Simulation summary

C14H20O3S in C2
functional: r2SCAN+rVV10
electron effective mass: 7.60 m₀

La2(CN2)NCl in Cmmm, conduction-band electrons
functional: r2SCAN+SOC
maximum power factor divided by relaxation time at 300 K with a Seebeck coefficient magnitude of at least 100 μV/K: 4.7 ×10¹⁰ W/(m K² s)

MnHfF6 in Fm-3m, spins parallel
functional: GGA-PBEsol
a-axis lattice constant: 8.171 angstrom
calculated density: 4.229 g/cm^3
average nearest-neighbor distance: 2.003 angstrom
measured: MnHfF6 (Fm-3m): density 4.25 g/cm³ (X-ray density, X-ray powder diffraction)

Co3O2F4 in P2_1/c, at 600 K
functional: r2SCAN+U
cubic anharmonic force as a percentage of the harmonic force at classical thermal displacements: 27
four-phonon share of heat-carrying phonon scattering in per cent: 12
off-diagonal contribution to lattice thermal conductivity in percent: 21

CaMgZr2N4 in R3m, neutral N vacancy
functional: r²SCAN
M_tot(with vacancy) − M_tot(pristine): 0.00 μ_B

Mn2O3F in Amm2
functional: r2SCAN+U
electron effective mass: 1.20 m₀

CsAgRuCl6 in C2
functional: r2SCAN+rVV10 shifted to the HSE06 gap
static index of refraction (electronic only): 2.00
clamped-ion dielectric permittivity ε(∞): 3.99
birefringence in the long-wavelength limit: 0.273
birefringence (λ = 589 nm): 1.662
lowest photon energy with direct absorption coefficient α_dir ≥ 1 μm⁻¹: 1.61 eV
calculated optical absorption onset relative to E_g: 0.07 eV

CF4 phase II, at 6 GPa
functional: LDA
cell volume per atom: 9.1 A^3/atom
measured: CF4 (C2/c) at ambient pressure: volume 13.28 Å³/atom (diffraction)

K2CdSb(SH)S3(011) slab in P-1, terminated by SH over K, from the bulk band edges
functional: r2SCAN+rVV10
surface electron affinity (EA): 2.07 eV

LaGe on SiGe(001)
functional: r²SCAN
specific interface energy γ_i: 0.34 J m⁻²

Cu2NiO3(001) slab in Pmmn, terminated by Ni over O and 2 Cu
functional: r2SCAN+U
Δz of surface Ni (positive away from the slab center): -0.24 angstrom

Ti4MoGa3 in I4/mmm
functional: r²SCAN
EFG V_zz (Ti): -3.36 ×10²¹ V/m²
η of the EFG at Ti: 0.56
Ti quadrupolar coupling constant C_Q (absolute value): 20.1 MHz
position of the highest-frequency peak in the titanium NQR spectrum: 4.16 MHz
EFG V_zz (Mo): 1.22 ×10²¹ V/m²
η of the EFG at Mo: 0.00

CaY3Fe in Pm-3m
functional: r²SCAN
imaginary part of the interband dielectric function at 0.5 eV: 45
imaginary part of the interband dielectric function at 0.75 eV: 32
imaginary part of the interband dielectric function at 1 eV: 24
imaginary part of the interband dielectric function at 1.25 eV: 20
imaginary part of the interband dielectric function at 1.5 eV: 26
imaginary part of the interband dielectric function at 2 eV: 17

BaY4Si5O17 in P21/m
functional: r²SCAN
elastic shear modulus: 53 GPa
elastic modulus (E): 139 GPa

Ba2SrZn2Ga2 in R-3m
functional: r2SCAN+rVV10
remark: metallic, and in good metals electrons carry most of the heat
electronic thermal conductivity at 300 K from the Wiedemann–Franz law (r2SCAN): 8.3 W m-1 K-1
ratio of bulk to shear moduli (K/G): 2.08
speed of longitudinal sound waves: 2.55 km/s
transverse acoustic velocity: 1.38 km/s
Debye sound velocity v_D: 1.54 km/s
Debye temp.: 144 K
minimum lattice contribution to the thermal conductivity: 0.29 W m-1 K-1

YSc2In2N5 in Cm, +1.5% biaxial strain in the (001) plane
functional: GGA-PBEsol
remark: without LO-TO splitting
highest-frequency Γ mode without LO–TO splitting: 591 cm⁻¹

C15 ZrCo2 in Fd-3m
functional: r2SCAN+SOC
magnetic polarization J (spin only): 0.56 T

Cs2TlNiICl5 in I4/mmm
functional: r2SCAN+rVV10
E_form: -1.48 eV atom⁻¹

Mn2Si(P2O7)2 in C2/c, at 600 K
functional: r2SCAN+U
κ_lat: 1.6 W m-1 K-1
isotopically pure lattice thermal conductivity: 1.6 W m-1 K-1
lattice thermal conductivity at a crystallite size of 100 nm: 1.5 W m-1 K-1
lattice thermal diffusivity: 0.56 mm²/s
isochoric heat capacity Cv: 2.81 MJ/(m³ K)
mode-heat-capacity-weighted average anharmonic linewidth as a percentage of frequency: 5.8

C7H10Al3FNO12P3 in P-1, P vacancy, site 2i at 0.35 0.83 0.86, in equilibrium with the phases into which the crystal would decompose
functional: r2SCAN+rVV10 with HSE06 band edges
formation energy in the +2 charge state with the Fermi level at the valence band maximum: 8.27 eV
formation energy in the +1 charge state with the Fermi level at the valence band maximum: 9.10 eV
formation energy in the 0 charge state with the Fermi level at the valence band maximum: 11.66 eV
formation energy in the -1 charge state with the Fermi level at the valence band maximum: 15.23 eV

MnPdGe in P-62m
functional: r²SCAN
rms thermal displacement of Mn atoms parallel to c at 298 K: 0.093 angstrom
rms displacement of Mn perpendicular to c at 298 K: 0.106 angstrom
rms thermal displacement of Pd atoms parallel to c at 298 K: 0.147 angstrom
rms displacement of Pd perpendicular to c at 298 K: 0.088 angstrom
rms thermal displacement of Ge atoms parallel to c at 298 K: 0.090 angstrom
rms displacement of Ge perpendicular to c at 298 K: 0.105 angstrom

K7CaGd2B15O30 in R32
functional: r2SCAN+SOC
magnetic polarization J (spin only): 0.21 T

Ag2CuMnF8 in I-4m2
functional: r2SCAN+U
remark: has imaginary modes; may be too low, without LO-TO splitting
largest phonon frequency in the Brillouin zone: 635 cm⁻¹

Hf2SeS3 in P-3m1, at 600 K
functional: r2SCAN+rVV10
phonon frequency at which cumulative κ_lat reaches 50% of the total: 33 cm⁻¹
phonon frequency at which cumulative κ_lat reaches 90% of the total: 102 cm⁻¹

Fe3Rh4Ga in P4/mmm
functional: r²SCAN
DOS(E_F): 0.64 per eV per atom

Sc2RuGeSi in C2/m
functional: r²SCAN
Sc 3d PDOS at E_F (states/eV/Sc atom): 0.76
Ru 4d PDOS at E_F (states/eV/Ru atom): 0.51
Ge 4s PDOS at E_F (states/eV/Ge atom): 0.016
Ge 4p PDOS at E_F (states/eV/Ge atom): 0.19
Si 3p PDOS at E_F (states/eV/Si atom): 0.22

AgF in P63/mmc, (0001) surface, ending in half a plane of F over Ag, from the bulk band edges
functional: HSE
surface electron affinity (EA): 6.68 eV

C14H14CuN4O8 in P-1, (100) surface, ending in H (out of OH) over half a plane of H, half a plane of C, C, half a plane of H, half a plane of H, N, N, half a plane of C, C, C, half a plane of H, H, O (out of OH) and CO, from the bulk band edges
functional: r2SCAN+rVV10
VBM depth below vacuum: 3.66 eV

HfAu2 in I4/mmm
functional: GGA-PBEsol
cell volume per atom: 18.0 A^3/atom

FeRuCo16 in C2/m
functional: MACE-MPA-0 (machine-learned potential)
E_form: 0.05 eV atom⁻¹

Mg6La4CuAg in Fmm2
functional: rSCAN
DOS within ~0.4 eV of E_F: 0.792 states/eV per atom

Cr4Al11 in P-1, +2.4% uniaxial strain along [100]
functional: MACE-MPA-0 (machine-learned potential)
cell volume per atom: 14.9 A^3/atom